First-principles data

Task: estimate the PBE result for In4P3N [P-43m] (remark: doubtful).
Answer: density of states within about 0.4 eV of the Fermi energy 0.061 states/eV per atom

Q: What does PBE give for neutral interstitial Ti in Ti₃MoN₂ [Imm2, no. 44] (30-atom supercell at -3% (001) epitaxial strain, {001} in tetragonal indexing)?
A: The density of states within about 0.4 eV of the Fermi energy is 0.561 states/eV per atom.

Q: What does LDA give for diamond-cubic Ge [Fd3̄m, no. 227]?
A: The density of states within about 0.4 eV of the Fermi energy is 0.036 states/eV per atom.

Q: What does PBE+SOC give for rock-salt ZrC [Fm-3m]?
A: The density of states within about 0.4 eV of the Fermi energy is 0.161 states/eV per atom.

Q: What does PBEsol give for Ti₃RuOs₂ [P3̄m1, no. 164]?
A: The density of states within about 0.4 eV of the Fermi energy is 0.238 states/eV per atom, the G_Hill is 132.6 GPa, the E_VRH is 339.7 GPa, the frequency of the highest optical mode at Γ in the computed cell is 300.9 cm-1, the mixing energy relative to TiOs and TiRu in the Pm3̄m structure is -0.283 meV/atom and the Poisson's ratio (Hill) is 0.281.

Q: What does WC give for Ta [Im-3m]?
A: The density of states within about 0.4 eV of the Fermi energy is 1.278 states/eV per atom.

Q: What does PBEsol give for WMoN₂ [P6₃/mmc, no. 194]?
A: The density of states within about 0.4 eV of the Fermi energy is 0.421 states/eV per atom.

Q: What does PBEsol give for BaCd₃O₄ [Pm3̄m, no. 221] (remark: doubtful)?
A: The density of states within about 0.4 eV of the Fermi energy is 0.116 states/eV per atom.

Q: What does GFN1-xTB (tight binding) give for NbMoW2Se8 [Pmm2]?
A: The density of states within about 0.4 eV of the Fermi energy is 0.378 states/eV per atom and the mixing energy relative to NbW₃Se₈ and NbMo₃Se₈ in the Pmm2 structure is -18.70 meV/atom.

Q: What does r2SCAN give for AlAg [Pmma] (3 + 3 superlattice)?
A: The density of states within about 0.4 eV of the Fermi energy is 0.254 states/eV per atom.

Task: estimate the r2SCAN result for TaNbC [P3̄m1, no. 164] (SL with (m, n) = (2, 2)).
Answer: density of states within about 0.4 eV of the Fermi energy 0.322 states/eV per atom, G_Hill 132.4 GPa, E_VRH 338.1 GPa, elastic modulus C11 461.3 GPa, elastic modulus C12 161.4 GPa and elastic modulus C13 134.8 GPa

Q: What does GFN1-xTB (tight binding) give for a substitutional Bi impurity at the Nb site in a sheet of NbSSe (8.33% Bi doping)?
A: The density of states within about 0.4 eV of the Fermi energy is 0.890 states/eV per atom.

Task: estimate the PBEsol result for AlB2-type MgB₂ [P6/mmm, no. 191].
Answer: density of states within about 0.4 eV of the Fermi energy 0.226 states/eV per atom, G_Hill 124.4 GPa, E_VRH 293.1 GPa, elastic modulus C11 434.6 GPa, elastic modulus C12 65.65 GPa and elastic modulus C13 32.45 GPa
Experiment gives it a shear modulus of 115.6 GPa (polycrystal, 295 K, resonant ultrasound spectroscopy) and a Young's modulus of 273.5 GPa (ceramic, resonant ultrasound spectroscopy).

Task: estimate the PBE result for MnCuZnAl [P4mm, no. 99] (+3.38% [100]/[001] shear strain).
Answer: density of states within about 0.4 eV of the Fermi energy 0.455 states/eV per atom, degree of spin polarisation around E_F -20.85 %, maximum spin magnetic moment on a single atom 2.814 μB, ΔE vs. the undeformed cell 4.545 meV/atom and τ 3.217 GPa

Q: What does RPBE give for bct Sn [I4/mmm, no. 139]?
A: The density of states within about 0.4 eV of the Fermi energy is 0.539 states/eV per atom.

Task: estimate the PBE result for W₃MoGeSi₇ [I4mm, no. 107] (+1.5% (110) biaxial strain).
Answer: density of states within about 0.4 eV of the Fermi energy 0.175 states/eV per atom, ΔE vs. the undeformed cell 8.740 meV/atom and avg. in-plane stress (+ = tension) 6.830 GPa

Task: estimate the r2SCAN result for a substitutional Cd impurity at the Ag site (14-fold site) in SrAg₄Sb₂ [R3̄m, no. 166] (6.25% Cd doping).
Answer: density of states within about 0.4 eV of the Fermi energy 0.158 states/eV per atom

Q: What does RPBE give for SnW₃O₈ [Immm, no. 71]?
A: The density of states within about 0.4 eV of the Fermi energy is 0.426 states/eV per atom.

Q: What does rSCAN give for Pd [Fm-3m] (remark: doubtful: the average over energy may be far from the value at the Fermi level itself, and can even change the other way)?
A: The density of states within about 0.4 eV of the Fermi energy is 1.591 states/eV per atom.

Q: What does r2SCAN give for Co4HfZrSi4 [Cmmm]?
A: The density of states within about 0.4 eV of the Fermi energy is 0.479 states/eV per atom.

Q: What does PBEsol give for CoIn₃ [P4₂/mnm, no. 136]?
A: The density of states within about 0.4 eV of the Fermi energy is 0.489 states/eV per atom.

Task: estimate the LDA result for Zr₂CS MAX phase.
Answer: density of states within about 0.4 eV of the Fermi energy 0.221 states/eV per atom

Q: What does PBE give for LuTi3H8 [Pm-3m]?
A: The density of states within about 0.4 eV of the Fermi energy is 0.428 states/eV per atom, the G_Hill is 38.53 GPa, the E_VRH is 104.8 GPa, the frequency of the highest optical mode at Γ in the computed cell is 1278 cm-1, the mixing energy relative to LuH₂ and TiH₂ in the Fm3̄m structure is 36.68 meV/atom and the Poisson's ratio (Hill) is 0.360.

Q: What does PBE give for FeAg3 [Pm-3m] (remark: not the ground state)?
A: The density of states within about 0.4 eV of the Fermi energy is 1.143 states/eV per atom, the degree of spin polarisation around E_F is -75.94 % and the maximum spin magnetic moment on a single atom is 3.016 μB.